Computed values

Within HSE06, F6 Ge4 Se1 [#146] is found to have a theoretical band gap of 3.38 eV.

Br7 Cs3 Ge2 [#139] was studied in r²SCAN+rVV10, where its mean electron mass equals 0.24 m_e.

K5ThF9 [Cmc21] was studied in r²SCAN, where its strongest Raman line equals 462 cm-1, its strongest Raman line percent of area equals 33, its strongest Raman line efficiency equals 9.4 ×10⁻⁹ per cm per sr, its total Raman efficiency equals 28 ×10⁻⁹ per cm per sr and its mean electronic permittivity equals 2.06.

Al1 La3 S7 V1 [#173] was studied in r²SCAN, where its mean Bader charge (La) equals 1.95 e, its mean Bader charge (Al) equals 2.35 e, its mean Bader charge (V) equals 1.29 e and its mean Bader charge (S) equals -1.36 e.

P-type conduction in Ga1 P1 Pt5 [#123] was studied in r²SCAN + spin-orbit coupling (remark: The undoped crystal's own electrons and holes change the coefficient by 10 μV/K or more up to 10²⁰ per cm³ at 300 K, up to 10²¹ at 600 K and up to 10²¹ at 900 K, and the second set's often at heavier doping and lower temperature too. Those values, of which some even have their sign reversed, hang on the overlap, and on giving electrons and holes the same relaxation time. r2SCAN can close a real gap. HSE06 gives these bands no gap), where its Seebeck coefficient at 600 K (doping 1e+18 per cm³) equals 0 μV/K, its Seebeck coefficient at 600 K (doping 1e+19 per cm³) equals 0 μV/K, its Seebeck coefficient at 600 K (doping 1e+20 per cm³) equals 1 μV/K and its Seebeck coefficient at 600 K (doping 1e+21 per cm³) equals 7 μV/K.

Cd1 Cs1 H1 Se2 [#67] was studied in r²SCAN+rVV10, where its energy above hull equals 57 meV/atom, its cohesive energy equals 2.74 eV/atom and its density equals 5.02 g/cm³.

Within r²SCAN+rVV10, orthorhombic CaZrO3(100) with a trigonal Si3N4(10-10) overlayer is found to have a work of separation of 3.90 J/m², a shortest distance across of 1.63 Å and an interface dipole of 3.88 eV.

N-type carriers in Al3 O7 Sr1 Y1 [#35] was studied in r²SCAN + spin-orbit coupling, where its Seebeck coefficient at 900 K (doping 1e+18 per cm³) equals -542 μV/K, its Seebeck coefficient at 900 K (doping 1e+19 per cm³) equals -345 μV/K and its Seebeck coefficient at 900 K (doping 1e+20 per cm³) equals -162 μV/K.

Within r²SCAN+rVV10, In1 Ru2 Sb5 [#31] is found to have a volume of 23.4 Å³/atom.

A vacant oxygen site in Ca2 O8 Pt3 [#166] (Wyckoff position 6c at (0, 0, 0.1)) was studied in HSE06 (remark: further charges may be stable), where its transition level above valence band (0/-1) equals 1.57 eV, its transition level below conduction band (0/-1) equals 1.34 eV, its transition level above valence band (-1/-2) equals 1.91 eV and its transition level below conduction band (-1/-2) equals 1.00 eV.

Within PBEsol, Ga1 N3 Sc2 [#12] is found to have a volume of 10.6 Å³/atom.

Ba2 Pt1 Rh1 Sn4 [#38] was studied in r²SCAN, where its wavelength (dip in reflectance) equals 490 nm and its reflectance (dip in reflectance) equals 39 %.

Pd4 Sc1 Y3 [#47] was studied in r²SCAN, where its unscreened plasma energy of free electrons equals 5.64 eV, its least unscreened plasma energy over polarisations equals 5.14 eV, its lowest plasmon equals 11.12 eV, its plasmonic quality −ε1/ε2 at 633 nm equals 0.80, its sunlight absorbed by an opaque piece equals 39 % and its daylight through a 10 nm film equals 50 %.

Ca2Pd3CuSi4 [P-4m2] was studied in r²SCAN, where its width of hyperbolic range equals 0.00 eV and its mean interband ε2 from 800 to 2500 nm equals 34.

Within revTPSS, KLaS2 [R-3m] (-1.5% uniaxial strain along [1-100]) is found to have a volume of 29.0 Å³/atom. Measurements on unstrained KLaS2 (R-3m) find a volume of 28.79 Å³/atom (300 K, diffraction).

La2MnIr3 [R-3m] was studied in r²SCAN, where its states at Fermi level with spin-orbit coupling equals 0.65 per eV per atom and its cohesive energy with spin-orbit coupling equals 5.72 eV/atom.